[DFT (r2SCAN)] Zn3Ga2O6 (R3m): lattice contribution to the thermal conductivity along a at 300 K (Boltzmann transport, r2SCAN functional) = 10.95 W m-1 K-1, b-axis κ_l at T = 300 K obtained by solving the BTE with the r²SCAN functional = 10.95 W m-1 K-1, c-axis κ_lat at 300 K from first-principles Boltzmann transport (r²SCAN) = 9.34 W m-1 K-1, Λ at κ_cum/κ_L = 0.5 (r2SCAN phonon BTE, 300 K) = 26.7 nm, lattice contribution to the thermal conductivity at 300 K (directional average, single isotope per element, r2SCAN + BTE) = 10.67 W m-1 K-1, four-phonon contribution to the total scattering rate of heat-carrying phonons at 300 K (BTE, r2SCAN) = 8.1 %
[DFT (r2SCAN)] TlWSbO6 (Ima2): lattice contribution to the thermal conductivity along a at 300 K (Boltzmann transport, r2SCAN functional) = 2.02 W m-1 K-1, b-axis κ_l at T = 300 K obtained by solving the BTE with the r²SCAN functional = 1.66 W m-1 K-1, c-axis κ_lat at 300 K from first-principles Boltzmann transport (r²SCAN) = 1.41 W m-1 K-1, Λ at κ_cum/κ_L = 0.5 (r2SCAN phonon BTE, 300 K) = 2.8 nm, lattice contribution to the thermal conductivity at 300 K (directional average, single isotope per element, r2SCAN + BTE) = 1.70 W m-1 K-1, four-phonon contribution to the total scattering rate of heat-carrying phonons at 300 K (BTE, r2SCAN) = 11.7 %
[DFT (r2SCAN)] Bi2Mg4O9 (P-3c1): lattice contribution to the thermal conductivity along a at 300 K (Boltzmann transport, r2SCAN functional) = 7.49 W m-1 K-1, b-axis κ_l at T = 300 K obtained by solving the BTE with the r²SCAN functional = 7.49 W m-1 K-1, c-axis κ_lat at 300 K from first-principles Boltzmann transport (r²SCAN) = 9.07 W m-1 K-1, Λ at κ_cum/κ_L = 0.5 (r2SCAN phonon BTE, 300 K) = 95.0 nm, lattice contribution to the thermal conductivity at 300 K (directional average, single isotope per element, r2SCAN + BTE) = 8.09 W m-1 K-1, four-phonon contribution to the total scattering rate of heat-carrying phonons at 300 K (BTE, r2SCAN) = 2.8 %
[r2SCAN+rVV10] Al2BiAs (I-42d): lattice contribution to the thermal conductivity along a at 300 K (Boltzmann transport, r2SCAN functional) = 20.35 W m-1 K-1, b-axis κ_l at T = 300 K obtained by solving the BTE with the r²SCAN functional = 20.35 W m-1 K-1, c-axis κ_lat at 300 K from first-principles Boltzmann transport (r²SCAN) = 17.18 W m-1 K-1, Λ at κ_cum/κ_L = 0.5 (r2SCAN phonon BTE, 300 K) = 350.9 nm, lattice contribution to the thermal conductivity at 300 K (directional average, single isotope per element, r2SCAN + BTE) = 19.30 W m-1 K-1, four-phonon contribution to the total scattering rate of heat-carrying phonons at 300 K (BTE, r2SCAN) = 10.7 %
[DFT (r2SCAN)] CdBe4Te5 (I-4m2): lattice contribution to the thermal conductivity along a at 300 K (Boltzmann transport, r2SCAN functional) = 13.88 W m-1 K-1, b-axis κ_l at T = 300 K obtained by solving the BTE with the r²SCAN functional = 13.88 W m-1 K-1, c-axis κ_lat at 300 K from first-principles Boltzmann transport (r²SCAN) = 5.32 W m-1 K-1, Λ at κ_cum/κ_L = 0.5 (r2SCAN phonon BTE, 300 K) = 55.4 nm, lattice contribution to the thermal conductivity at 300 K (directional average, single isotope per element, r2SCAN + BTE) = 12.04 W m-1 K-1, four-phonon contribution to the total scattering rate of heat-carrying phonons at 300 K (BTE, r2SCAN) = 9.6 %
[DFT (r2SCAN)] Pd3SnO8 (Pmn21): lattice contribution to the thermal conductivity along a at 300 K (Boltzmann transport, r2SCAN functional) = 56.34 W m-1 K-1, b-axis κ_l at T = 300 K obtained by solving the BTE with the r²SCAN functional = 21.74 W m-1 K-1, c-axis κ_lat at 300 K from first-principles Boltzmann transport (r²SCAN) = 29.42 W m-1 K-1, Λ at κ_cum/κ_L = 0.5 (r2SCAN phonon BTE, 300 K) = 72.8 nm, lattice contribution to the thermal conductivity at 300 K (directional average, single isotope per element, r2SCAN + BTE) = 37.99 W m-1 K-1, four-phonon contribution to the total scattering rate of heat-carrying phonons at 300 K (BTE, r2SCAN) = 4.1 %
[DFT (r2SCAN)] zinc-blende ZnS (F-43m): lattice contribution to the thermal conductivity along a at 300 K (Boltzmann transport, r2SCAN functional) = 35.96 W m-1 K-1, b-axis κ_l at T = 300 K obtained by solving the BTE with the r²SCAN functional = 35.96 W m-1 K-1, c-axis κ_lat at 300 K from first-principles Boltzmann transport (r²SCAN) = 35.96 W m-1 K-1, Λ at κ_cum/κ_L = 0.5 (r2SCAN phonon BTE, 300 K) = 290.4 nm, lattice contribution to the thermal conductivity at 300 K (directional average, single isotope per element, r2SCAN + BTE) = 40.50 W m-1 K-1, four-phonon contribution to the total scattering rate of heat-carrying phonons at 300 K (BTE, r2SCAN) = 18.5 % [measured: thermal conductivity 27.2 W/(m K) (298 K, multispectral-grade CVD), thermal conductivity 0.27 W/(cm K) (cubic, 300 K)]
[DFT (r2SCAN)] β-yttrium disilicate: lattice contribution to the thermal conductivity along a at 300 K (Boltzmann transport, r2SCAN functional) = 10.05 W m-1 K-1, b-axis κ_l at T = 300 K obtained by solving the BTE with the r²SCAN functional = 6.04 W m-1 K-1, c-axis κ_lat at 300 K from first-principles Boltzmann transport (r²SCAN) = 7.96 W m-1 K-1, Λ at κ_cum/κ_L = 0.5 (r2SCAN phonon BTE, 300 K) = 32.5 nm, lattice contribution to the thermal conductivity at 300 K (directional average, single isotope per element, r2SCAN + BTE) = 8.05 W m-1 K-1, four-phonon contribution to the total scattering rate of heat-carrying phonons at 300 K (BTE, r2SCAN) = 16.8 % [measured: thermal conductivity 5.4 W/(m K) (295 K), thermal conductivity 6.5 W/(m K) (polycrystal, 295 K, TDTR on single grains)]
[DFT (r2SCAN)] Zn2PN3 (Cmc21): lattice contribution to the thermal conductivity along a at 300 K (Boltzmann transport, r2SCAN functional) = 29.78 W m-1 K-1, b-axis κ_l at T = 300 K obtained by solving the BTE with the r²SCAN functional = 26.99 W m-1 K-1, c-axis κ_lat at 300 K from first-principles Boltzmann transport (r²SCAN) = 33.85 W m-1 K-1, Λ at κ_cum/κ_L = 0.5 (r2SCAN phonon BTE, 300 K) = 345.4 nm, lattice contribution to the thermal conductivity at 300 K (directional average, single isotope per element, r2SCAN + BTE) = 31.63 W m-1 K-1, four-phonon contribution to the total scattering rate of heat-carrying phonons at 300 K (BTE, r2SCAN) = 4.9 %
[DFT (r2SCAN)] K2PbO3 (potassium plumbate) (Cmc21): lattice contribution to the thermal conductivity along a at 300 K (Boltzmann transport, r2SCAN functional) = 1.39 W m-1 K-1, b-axis κ_l at T = 300 K obtained by solving the BTE with the r²SCAN functional = 1.21 W m-1 K-1, c-axis κ_lat at 300 K from first-principles Boltzmann transport (r²SCAN) = 2.59 W m-1 K-1, Λ at κ_cum/κ_L = 0.5 (r2SCAN phonon BTE, 300 K) = 9.5 nm, lattice contribution to the thermal conductivity at 300 K (directional average, single isotope per element, r2SCAN + BTE) = 1.73 W m-1 K-1, four-phonon contribution to the total scattering rate of heat-carrying phonons at 300 K (BTE, r2SCAN) = 14.8 %
[DFT (r2SCAN)] CuAl3As2Se2 (P-4m2): lattice contribution to the thermal conductivity along a at 300 K (Boltzmann transport, r2SCAN functional) = 12.48 W m-1 K-1, b-axis κ_l at T = 300 K obtained by solving the BTE with the r²SCAN functional = 12.48 W m-1 K-1, c-axis κ_lat at 300 K from first-principles Boltzmann transport (r²SCAN) = 5.92 W m-1 K-1, Λ at κ_cum/κ_L = 0.5 (r2SCAN phonon BTE, 300 K) = 96.5 nm, lattice contribution to the thermal conductivity at 300 K (directional average, single isotope per element, r2SCAN + BTE) = 10.44 W m-1 K-1, four-phonon contribution to the total scattering rate of heat-carrying phonons at 300 K (BTE, r2SCAN) = 15.4 %
[DFT (r2SCAN)] Zn2TeSe (I-42d): lattice contribution to the thermal conductivity along a at 300 K (Boltzmann transport, r2SCAN functional) = 11.22 W m-1 K-1, b-axis κ_l at T = 300 K obtained by solving the BTE with the r²SCAN functional = 11.22 W m-1 K-1, c-axis κ_lat at 300 K from first-principles Boltzmann transport (r²SCAN) = 11.03 W m-1 K-1, Λ at κ_cum/κ_L = 0.5 (r2SCAN phonon BTE, 300 K) = 118.3 nm, lattice contribution to the thermal conductivity at 300 K (directional average, single isotope per element, r2SCAN + BTE) = 11.60 W m-1 K-1, four-phonon contribution to the total scattering rate of heat-carrying phonons at 300 K (BTE, r2SCAN) = 14.9 %
[DFT (r2SCAN)] Y2ScN3 (P-3m1): lattice contribution to the thermal conductivity along a at 300 K (Boltzmann transport, r2SCAN functional) = 12.10 W m-1 K-1, b-axis κ_l at T = 300 K obtained by solving the BTE with the r²SCAN functional = 12.10 W m-1 K-1, c-axis κ_lat at 300 K from first-principles Boltzmann transport (r²SCAN) = 11.21 W m-1 K-1, Λ at κ_cum/κ_L = 0.5 (r2SCAN phonon BTE, 300 K) = 19.7 nm, lattice contribution to the thermal conductivity at 300 K (directional average, single isotope per element, r2SCAN + BTE) = 11.81 W m-1 K-1, four-phonon contribution to the total scattering rate of heat-carrying phonons at 300 K (BTE, r2SCAN) = 9.0 %
[r2SCAN+rVV10] Cd3BeS4 (I-42m): lattice contribution to the thermal conductivity along a at 300 K (Boltzmann transport, r2SCAN functional) = 6.33 W m-1 K-1, b-axis κ_l at T = 300 K obtained by solving the BTE with the r²SCAN functional = 6.33 W m-1 K-1, c-axis κ_lat at 300 K from first-principles Boltzmann transport (r²SCAN) = 5.60 W m-1 K-1, Λ at κ_cum/κ_L = 0.5 (r2SCAN phonon BTE, 300 K) = 140.3 nm, lattice contribution to the thermal conductivity at 300 K (directional average, single isotope per element, r2SCAN + BTE) = 6.26 W m-1 K-1, four-phonon contribution to the total scattering rate of heat-carrying phonons at 300 K (BTE, r2SCAN) = 15.9 %
[DFT (r2SCAN)] Al2SeO6 (P-31m): lattice contribution to the thermal conductivity along a at 300 K (Boltzmann transport, r2SCAN functional) = 31.25 W m-1 K-1, b-axis κ_l at T = 300 K obtained by solving the BTE with the r²SCAN functional = 31.25 W m-1 K-1, c-axis κ_lat at 300 K from first-principles Boltzmann transport (r²SCAN) = 43.04 W m-1 K-1, Λ at κ_cum/κ_L = 0.5 (r2SCAN phonon BTE, 300 K) = 46.5 nm, lattice contribution to the thermal conductivity at 300 K (directional average, single isotope per element, r2SCAN + BTE) = 35.99 W m-1 K-1, four-phonon contribution to the total scattering rate of heat-carrying phonons at 300 K (BTE, r2SCAN) = 2.1 %